Simulation summary

Calculations on SrIrZnSn (No. 160) with r2SCAN meta-GGA yield an electronic density of states N(E<sub>F</sub>) with SO coupling of 0.27 per eV per atom.
With r2SCAN+rVV10, we obtain for defect chalcopyrite MgGa<sub>2</sub>Se<sub>4</sub> a mass density of 4.53 g cm⁻³, an energy above the lowest-energy combination of other phases of -8 meV/atom and an E<sub>coh</sub> of 3.59 eV per atom.
With r2SCAN meta-GGA, we obtain for RuRh5Pt2 (I4/mmm) a ρλ product along the least favorable axis of 6.85 ×10⁻¹⁶ Ω m².
With r2SCAN+rVV10, we obtain for Cs<sub>3</sub>Mg<sub>2</sub>Cl<sub>7</sub> (No. 139) a constant-volume specific heat capacity at 298 K of 0.411 J/(g K).
Calculations on Sc<sub>2</sub>Se<sub>3</sub>(001)/Ar(100) with r2SCAN+rVV10 with HSE06 band edges yield a valence band lineup (Sc<sub>2</sub>Se<sub>3</sub> measured from Ar) of 6.17 eV and a conduction band lineup (Sc<sub>2</sub>Se<sub>3</sub> measured from Ar) of -2.99 eV.
Calculations on Rb<sub>4</sub>K<sub>2</sub>Fe<sub>2</sub>O<sub>5</sub> (No. 12) with r2SCAN+U yield a hole effective mass at 15° from the normal to the bc plane of 27 m_0.
With r2SCAN meta-GGA, we obtain for tetragonal AgGaS<sub>2</sub> a mass density of 4.66 g cm⁻³, an energy above the lowest-energy combination of other phases of -71 meV/atom and an E<sub>coh</sub> of 3.52 eV per atom. In experiments on AgGaS2 (I-42d), the density is 4.72 g/cm³ (chalcopyrite, X-ray).
Calculations on Mg3Cu4Ga2 (C2/m) with r2SCAN meta-GGA yield an atomic volume of 16 Å3/atom.
Calculations on FeO (No. 131) with r2SCAN+U yield an atomic volume of 12 Å3/atom. Experimentally, FeO (R-3m) has a volume of 10.04 Å³/atom (12 K, diffraction).
Calculations on ordered Mg<sub>0.25</sub>Cd<sub>0.5</sub>Zn<sub>0.25</sub>Se (No. 82) with r2SCAN+rVV10 yield a magnesium phonon band centre of 254 cm-1, a cadmium phonon band centre of 100 cm-1, a zinc phonon band centre of 143 cm-1 and a selenium phonon band centre of 149 cm-1.
Calculations on RuNi (Pmmn) with HISS yield an atomic volume of 12 Å3/atom.
With r2SCAN meta-GGA, we obtain for Li<sub>10</sub>ZnP<sub>4</sub> (No. 215) a mass density of 2.10 g cm⁻³, an energy above the lowest-energy combination of other phases of 39 meV/atom and an E<sub>coh</sub> of 2.78 eV per atom.
With HSE06 hybrid DFT, we obtain for the (011) surface plane of Sr<sub>2</sub>Mn(PO<sub>4</sub>)(P<sub>2</sub>O<sub>7</sub>) (No. 14) (top layer SrO<sub>4</sub>, then O, from the bulk band edges) a surface EA of 4.8 eV.
With r2SCAN meta-GGA, we obtain for Rb<sub>3</sub>ScTa<sub>2</sub>O<sub>8</sub> (No. 164) an atomic volume of 18 Å3/atom.
With r2SCAN+SOC, we obtain for electrons in CaPd(BO3)2 (R-3) a thermopower at 600 K for a doping level of 1e+18 cm⁻³ of -828 uV/K, a thermopower at 600 K for a doping level of 1e+19 cm⁻³ of -630 uV/K, a thermopower at 600 K for a doping level of 1e+20 cm⁻³ of -432 uV/K and a thermopower at 600 K for a doping level of 1e+21 cm⁻³ of -233 uV/K.
Calculations on ErAgP<sub>2</sub>Se<sub>6</sub> (No. 163) with r2SCAN and r2SCAN+rVV10 yield a maximum polar-mode LO frequency ω<sub>LO</sub> of 454 cm-1.
Calculations on Sc<sub>2</sub>Mg<sub>2</sub>Ti (No. 139) with r2SCAN meta-GGA yield a density of states at the Fermi energy of 0.47 per eV per atom.
Calculations on an isolated sheet of MnCoTe<sub>2</sub> (No. 115) (layer number N = 1) with rVV10 yield an average nearest-neighbor distance ⟨d<sub>NN</sub>⟩ of 2.603 angstrom, a thickness between the outermost atoms of 3.662 angstrom and an a-axis lattice constant of 3.702 angstrom.
With PET-OMAD-S (machine-learned potential), we obtain for stannite Cu<sub>2</sub>HgGeS<sub>4</sub> (No. 121) (-1% biaxial strain parallel to (110)) an E<sub>strained</sub> − E<sub>unstrained</sub> of 1.501 meV/atom and a mean biaxial stress (tension positive) of -1.254 GPa.
With r2SCAN+rVV10, we obtain for Sr<sub>5</sub>SnTe<sub>6</sub> (No. 12) a formation energy relative to the convex hull of 24 meV/atom, an E<sub>coh</sub> of 4.07 eV per atom, a mass density of 5.04 g cm⁻³ and a ΔH<sub>f</sub> (incl. SOC) of -1.714 eV per atom.
Calculations on Au2Cu3 (I4/mmm) (at 3 GPa) with r2SCAN meta-GGA yield an a-axis lattice constant of 3.055 angstrom, a c-axis lattice parameter of 14.63 angstrom, a mass density of 14.22 g cm⁻³, an average nearest-neighbor distance ⟨d<sub>NN</sub>⟩ of 2.578 angstrom, a shortest Cu–neighbor distance in the first coordination shell of 2.482 angstrom and a longest center-to-vertex distance in the Cu coordination polyhedron of 3.055 angstrom.
Calculations on KP4N7 (Pnma) (at 600 K) with r2SCAN meta-GGA yield a 50% quantile of the κ<sub>L</sub>-weighted phonon frequency distribution of 128 cm-1 and a 90% quantile of the κ<sub>L</sub>-weighted phonon frequency distribution of 449 cm-1.
Calculations on ilmenite-type ZnSnO3 (R-3) with PET-MAD-S 1.6 (machine-learned potential) yield an atomic volume of 11 Å3/atom.
Calculations on C<sub>12</sub>H<sub>4</sub>Br<sub>4</sub>O<sub>2</sub> (No. 14) with r2SCAN+rVV10 shifted to the HSE06 gap yield a static refractive index n(0) of 2.52, an electronic part of the relative permittivity (ε<sub>el</sub>) of 6.37, a zero-frequency electronic birefringence Δn(0) of 0.984, a 589 nm birefringence of 2.283, a direct absorption edge (α = 1 μm⁻¹) of 1.65 eV and a theoretical E<sub>onset</sub> − E<sub>g</sub> of 0.13 eV.
With r2SCAN+SOC, we obtain for holes in the valence band of Na<sub>2</sub>SnTeO<sub>6</sub> (No. 14) a peak thermoelectric power factor per relaxation time at 300 K of 19 ×10¹⁰ W/(m K² s), a peak thermoelectric power factor per relaxation time at 600 K of 29 ×10¹⁰ W/(m K² s) and a peak thermoelectric power factor per relaxation time at 900 K of 29 ×10¹⁰ W/(m K² s).
With DFT (PBEsol), we obtain for SrZn2SnGe (I4mm) an electronic density of states near the Fermi level (within about 0.2 eV) of 0.262 states/eV per atom, an unscreened plasma energy averaged over polarisation directions of 3.992 eV, a ħω_p,ab of 4.361 eV, a c-axis Drude plasma frequency of 3.124 eV, an orientationally averaged ρλ figure of merit of 23.91 10⁻¹⁶ Ω m² and a ρλ perpendicular to the c-axis of 21.18 10⁻¹⁶ Ω m².
With r2SCAN meta-GGA, we obtain for ordered GaAs<sub>0.75</sub>P<sub>0.25</sub> (No. 215) a constant-volume temperature coefficient of the bandgap at 300 K of -0.27 meV/K, a band gap ZPR at fixed lattice parameters of -41 meV and a phonon-induced band gap shift at 300 K (fixed lattice, including zero-point motion) of -99 meV.
With DFT (PBEsol), we obtain for the (010) surface plane of BaPdO<sub>3</sub> (No. 12) (8.4-Å-thick slab) a theoretical E<sub>g</sub> of 0.8 eV.
With DFT (PBEsol), we obtain for Co<sub>2</sub>Pt (No. 62) a mean spin polarization of the phonon-limited electrical conductivity of 87 %, a phonon-limited current spin polarization P, maximized over direction of 91 %, a magnitude of the average transport spin polarization (electron–phonon scattering only) of 87 % and a ρ<sub>el</sub>-ph (T = 300 K, lowest-resistivity direction) of 4.60 uOhm cm.
With r2SCAN+U, we obtain for MnCrO<sub>4</sub> (No. 14) an E<sub>form</sub> of -1.9 eV per atom.
With MACE-MPA-0 (machine-learned potential), we obtain for Ba<sub>2</sub>ScAuO<sub>4</sub> (No. 123) a minimum optical phonon frequency ω<sub>min</sub> at the Γ point (imaginary modes negative) of 60.61 cm-1.
With r2SCAN+rVV10, we obtain for Pt<sub>3</sub>RhTe<sub>8</sub> (No. 166) a theoretical E<sub>g</sub> of 0.0 eV.